Calculated properties

compound	symmetry	case	method	remark	result	measured
BaGa4O7	P63/m	-	DFT-r2SCAN	-	average electron effective mass 0.32 m_e	-
hexagonal Ac2O3	-	8 GPa	PET-OMat-S (machine-learned potential)	-	volume per atom 17 Å³/atom	Ac2O3 (P-3m1) at ambient pressure: volume 18.16 Å³/atom (diffraction)
Co2GaNb2	Immm	-	DFT-r2SCAN	-	density of states at the Fermi energy 0.87 per eV per atom	-
GdO7SbScY	Imma	-	DFT-r2SCAN	-	high-frequency edge of the phonon DOS 814 1/cm; DOS-weighted average phonon frequency ω_av 350 1/cm; Debye temp. (from avg. phonon frequency) 672 K; max. phononic bandgap width 10 1/cm; vibrational energy at 0 K 65.1 meV/atom; specific heat at constant volume at 298 K 0.404 kJ/(kg K)	-
gallium arsenide (100) [F-43m] grown on YCuS2 (100) [Pnma]	-	-	r2SCAN+rVV10	-	separation work 0.638 J m-2; shortest film–substrate distance 2.48 angstrom; dipole-induced potential shift at the interface 0.216 eV	-
Ca2InSnN	P4/mmm	-	DFT-HSE06	-	calculated SOC-corrected band gap 0.00 eV	-
Co5Ga6Rh	Cmmm	-	DFT-r2SCAN	-	gallium 4p occupation number per atom 2.3; occupied Ga 4p band centre relative to E_F -4.61 eV	-
AlFeS7Y3	P63	-	DFT-r2SCAN	-	electron DOS effective mass 7.0 m_e; effective conduction band density of states (300 K) 4.7e+20 cm⁻³; gap to the next-higher conduction band in the same spin channel 0.20 eV; valence-band hole effective mass 4.2 m_e; m_dh* 4.1 m_e; effective valence band density of states (300 K) 2.1e+20 cm⁻³	-
Fe4MgO5	C2221	-	PBEsol+DMFT at 600 K	-	proportion of states on the magnetic ions at the poorer edge of the DMFT band gap, defined as 0 if the gap is absent or set by a broad band 0.00 %	-
Ruddlesden-Popper O4Sr2Ti	I4/mmm	-	G0W0 with the Bethe-Salpeter equation (from r2SCAN)	estimated for the indirect exciton, with the direct one at 3.87 eV	calculated optical gap E_opt from G_0W_0 plus the Bethe-Salpeter equation 3.58 eV	band gap 3.33 eV (Ruddlesden-Popper n=1 layered perovskite, tetragonal, powder, UV-Vis diffuse reflectance)
Ruddlesden-Popper Ba2O4Sn	I4/mmm	applied [110]–[001] shear of +1.5%	PET-MAD-S 1.6 (machine-learned potential)	-	ΔE vs. the undeformed cell 0.555 meV/atom; τ_shear 0.736 GPa	-
AsBa2Sb2	Immm	-	r2SCAN+rVV10	-	avg. Bader charge (Ba) 1.26 e; avg. Bader charge (Sb) -0.88 e; avg. Bader charge (As) -0.76 e	-